Computed values

Formula, Space group, System, Theory, Remark, Result, experiment
monoclinic NaO2Cl, No. 15, "+1% uniaxial strain along [001], other dimensions held", r2SCAN+D3(BJ), -, static relative permittivity 4.5, -
hexagonal zinc thioindate, No. 164, -, vdW-DF, doubtful: it includes the strain energy of another functional's geometry, E_form -0.70 eV atom⁻¹, -
rhombohedral Ni5V(PO4)6, No. 146, -, r2SCAN+U, -, m*_DOS (electrons) 6.3 m₀; CB effective density of states at 300 K 3.9e+20 cm⁻³; splitting between the lowest CB and the next like-spin CB 0.13 eV; effective hole mass for density of states calculations 19 m₀; effective density of states in the valence band at 300 K 2.1e+21 cm⁻³; spacing between the uppermost valence band and the next one of like spin 0.00 eV, -
tetragonal In2AlN3, No. 119, "+1.5% biaxial strain in the (001) plane, other dimensions held", HSE06, -, calculated direct band gap 1.428 eV, -
tetragonal gallium orthoniobate, No. 82, +1% uniaxial strain along [110], HSE06, -, mean atomic volume 24.8 A^3/atom, unstrained GaNbO4 (C2): volume = 12.59 Å³/atom (diffraction)
cubic ZrAg3S4, No. 215, -, LDA, -, E_form -0.55 eV atom⁻¹, -
rhombohedral CdB2SiO6, No. 148, -, r2SCAN+rVV10, -, hole conductivity effective mass (directional harmonic mean) 1.647 m₀, -
cubic antiperovskite Ca3GeO, Pm-3m, -, rev-vdW-DF2, -, calculated energy band gap 0.00 eV, "Ca3GeO (Imma): band gap = 0.8 eV (powder, diffuse reflectance)"
cubic Sc3ZnC(110), No. 221, -, r2SCAN, -, workfunction 2.68 eV, -
Li6Ac2O5(O2), P-1, -, r2SCAN, -, calculated Eg^dir 3.95 eV; calculated SOC-corrected band gap 3.75 eV, -
triclinic C8H16CuN8Pt, No. 2, -, r2SCAN+rVV10, -, effective density of states in the valence band at 300 K 8.6e+20 cm⁻³; spacing between the uppermost valence band and the next one of like spin 0.95 eV; energy separation between the spin-up and spin-down valence-band maxima 0.43 eV, -
Cs2CoO3, Cmce, at 300 K, r2SCAN+U, -, median speed of heat-carrying phonons along the highest-κ direction 1.6 km s⁻¹; median lifetime of the phonons responsible for heat conduction along the easiest heat-flow direction 5.4 ps, -